* AlB2-type ScB$_2$: r²SCAN bulk modulus B 196 GPa [expt.: bulk modulus 196 GPa (powder, high-pressure X-ray diffraction)]
* ZrTa$_2$AlC$_2$ in P6$_3$/mmc: r²SCAN bulk modulus B 209 GPa
* Y2Rh2Ag in P4/mbm: r²SCAN bulk modulus B 106 GPa
* η-Ti$_3$Cu$_3$O: r²SCAN bulk modulus B 168 GPa
* LaInGa in P3m1: r²SCAN bulk modulus B 61 GPa
* Ni$_5$ZnSb in P4/mmm: r²SCAN bulk modulus B 163 GPa
* Nb$_3$W$_3$Mo$_3$Mn$_2$Fe in Imm2: SevenNet-0 (machine-learned potential) bulk modulus B 223 GPa
* WMg$_6$ in Fm$\bar{3}$m: EAM (force field) bulk modulus B 56 GPa
* MgRh$_4$Zn$_3$ in R$\bar{3}$m: r²SCAN bulk modulus B 175 GPa
* half-Heusler MgPtSb: r2SCAN+rVV10 bulk modulus B 109 GPa
* LiIr3 in P63/mmc, no spin: r²SCAN bulk modulus B 264 GPa
* Y3ONSe2 in C2/m: r²SCAN bulk modulus B 80 GPa
* Li7Cu(SO4)4·4H2O in P1: r²SCAN bulk modulus B 29 GPa
* Ru$_3$Mo$_3$Ni$_2$ in P4mm, same cell size and shape as W$_3$Mo$_3$Ni$_2$: r²SCAN bulk modulus B 195 GPa
* Cs$_2$MoO$_2$S$_2$ in P2$_1$/c: r2SCAN+rVV10 bulk modulus B 18 GPa
* Ta$_3$NbSe$_2$ in P4mm: r2SCAN+rVV10 bulk modulus B 86 GPa